First-principles data

F-43m BN(100) on P-4m2 Si3Ge(110) [diamond structure (100)] by r2SCAN+rVV10 → shortest distance across the interface 1.68 Å, interfacial dipole energy 3.11 eV
chromium(II) phosphide (Cr3P2) (Pnma) by r²SCAN → V/N 13.8 Å³ per atom
a-(SiO2)0.55(CaO)0.37(TiO2)0.08 by r2SCAN with HSE06's shift (remark: a learned potential made the glass) → calculated Tauc gap 4.512 eV, refractive index at a wavelength of 633 nm 1.660
Sn5SbTe4 (I4/m) by r2SCAN+rVV10 → bulk modulus K 48 GPa
bismuth oxyselenide (Bi2O2Se) (I4/mmm) by r²SCAN → one-dimensional rms displacement of Bi atoms at 0 K 0.035 Å, one-dimensional rms displacement of O atoms at 0 K 0.057 Å, one-dimensional rms displacement of Se atoms at 0 K 0.051 Å
AgCuCdGeSe4 (I-4), electrons by HSE06+SOC → maximum PF/τ at 900 K with a Seebeck coefficient of at least 100 μV/K in magnitude 6.2 ×10¹⁰ W/(m K² s)
TiMo4AlC2 (P-6m2) by TM → formation energy per atom -0.16 eV atom⁻¹
wurtzite zinc oxide (P6_3mc) by r²SCAN → static dielectric constant 9.1; vs experimental value: static permittivity = 8.5 (wurtzite, averaged)
half-Heusler TiRhSb (F-43m) by r²SCAN → optical permittivity ε_opt 17.3, ionic contribution to the dielectric constant 8.44, optical index n 4.16, birefringence Δn 0.000, optical reflectivity at photon energies below E_g 0.375, α_e 11.5 Å³ per formula unit
spinel Co2MnS4 by r2SCAN and HSE06 → static dielectric constant 10.4
barium nitride hydride (Ba2NH) (R-3m), Ba vacancy (V_Ba) by HSE (remark: further charges may be stable) → charge-state transition level (4+/0) referenced to the VBM 0.71 eV, charge-state transition level (4+/0) under the CBM 1.27 eV, charge-state transition level (0/2-) referenced to the VBM 1.66 eV, charge-state transition level (0/2-) under the CBM 0.32 eV
RbNa2BO3 (Pmmn), B vacancy (V_B) by r2SCAN with HSE06 band edges (remark: further charges may be stable) → number of unpaired electrons in the -1 charge state 2, number of unpaired electrons in the -2 charge state 1, number of unpaired electrons in the -3 charge state 0.00
chalcopyrite BeSiAs2 (I-42d), holes by HSE06+SOC → thermoelectric power at 300 K and a carrier density of 1e+18 cm⁻³ 444 uV/K, thermoelectric power at 300 K and a carrier density of 1e+19 cm⁻³ 253 uV/K, thermoelectric power at 300 K and a carrier density of 1e+20 cm⁻³ 106 uV/K, thermoelectric power at 300 K and a carrier density of 1e+21 cm⁻³ 37 uV/K
BaCu2GeS4 (P3_121), antisite Ba on the Cu sublattice (Ba_Cu), in the growth that favours it most by r2SCAN with HSE06 band edges (remark: further charges may be stable) → defect formation energy at mid-gap 2.61 eV
SmCuP2 (I4/mmm) by HSE → thermoelectric power of the undoped crystal parallel to the a axis at 300 K 0 uV/K, thermoelectric power of the undoped crystal parallel to the a axis at 600 K -4 uV/K, thermoelectric power of the undoped crystal parallel to the a axis at 900 K -8 uV/K, intrinsic c-axis thermopower at 300 K 8 uV/K, intrinsic c-axis thermopower at 600 K 18 uV/K, intrinsic c-axis thermopower at 900 K 30 uV/K
Ni2Mn3Sb(PO4)6 (P1) by HSE → calculated band gap 2.64 eV
Sr2LaWO6 (P-1) by HSE → calculated band gap 0.54 eV
ZnIn2GeAs4 (I-42m), temperature: 300, grain: 20, mass of: Zn, mass: 30.0 by Boltzmann equation in r2SCAN+rVV10, with Zn's mass set to 30 → coherence fraction κ_C/(κ_P + κ_C) at 300 K from r2SCAN BTE calculations with one element's mass modified 0.71 %, r2SCAN BTE 4ph share of heat-carrying phonon scattering at T = 300 K with mass substitution on one element 12.1 %, Λ_50 at 300 K (phonon BTE, r2SCAN, mass of one element changed) 184.8 nm, κ_ph,a (300 K, r2SCAN BTE, modified mass for one atomic species) 14.52 W/m-K, b-direction κ_ph at 300 K from the Peierls–Boltzmann equation at the r²SCAN level, with one element assigned a different atomic mass 14.52 W/m-K, κ_L along c at 300 K (r2SCAN BTE, mass of one atomic species changed) 13.82 W/m-K
CaCd2In (Cmcm) by r²SCAN → occupation n_4d per Cd atom 10, occupied Cd 4d band centre relative to E_F -9.09 eV, occupation n_5s per In atom 1.6, occupied In 5s band centre relative to E_F -5.44 eV, occupation n_5p per In atom 3.6, occupied In 5p band centre relative to E_F -2.00 eV
FeNi5Pt6 (Immm) by r²SCAN → Ni–Pt nearest-neighbor distance 2.61 Å, Fe–Pt nearest-neighbor distance 2.62 Å
zincblende gallium phosphide by AFQMC → V/N 20.1 Å³ per atom; vs experimental value: volume = 20.24 Å³/atom (diffraction)
Y2NOCl (P3m1) by r²SCAN → formation energy per atom -2.81 eV atom⁻¹
VRuPt2 (P4/mmm) by r²SCAN → ρλ along the worst axis 8.12 ×10⁻¹⁶ Ω m², spin polarization of the current 27 %
CaBi2FeO6 (R3) by r2SCAN+SOC → iron orbital moment m_orb for the [1 0.42 0.70] spin direction 0.012 Bohr magnetons, iron orbital moment m_orb for the [−0.16 1 0.04] spin direction 0.013 Bohr magnetons
ordered CdTe0.5S0.5 (I-42d) by r2SCAN and r2SCAN+rVV10 (remark: signs depend on the cell's orientation) → r41 (ionic) 0.97 pm/V, r63 (ionic) 0.87 pm/V
Ra2YIrO6 (Fm-3m) by HSE → size of the largest magnetic moment inside any iridium atomic sphere 0.93 Bohr magnetons, size of the largest magnetic moment inside any oxygen atomic sphere 0.10 Bohr magnetons
ordered SrHf0.75Zr0.25O3 (P-1) by r²SCAN → modulus of rigidity 94.8 GPa, E 239 GPa, ν 0.26, D_calc 7.08 g/cc, bulk modulus of elasticity 165 GPa, universal anisotropy index A^U 0.03
BaHo2O4 (Pnma) by r²SCAN → effective electron mass in the b direction 0.37 m_0, electron m* (∥ c) 0.88 m_0, electron effective mass along the a axis 1.1 m_0
Pb6S3SeTe2 (C2/m), +5.4% shear strain between [010] and [100] by HSE → frequency of the lowest Γ-point optical mode (negative values denote imaginary frequencies) -50.85 cm-1
La3Pd4Ge4 (Immm), (010) surface, outermost layer La3Pd4Ge4, subsurface La3Pd4Ge4 by r²SCAN → mean of the two principal surface stresses (tension positive) 0.9 N/m
indium(III) telluride (In2Te3) (P2_1/c) by r2SCAN+rVV10 → formation energy per atom -0.40 eV atom⁻¹; vs experimental value: In2Te3 (cubic, F-43m): formation enthalpy = -191 kJ/mol
CsCdCmTe3 (Cmcm) by r2SCAN+rVV10 → hole effective mass along the a axis 0.26 m_0, m*_h,∥c 1.8 m_0, b-axis hole mass m_h,b 2.3 m_0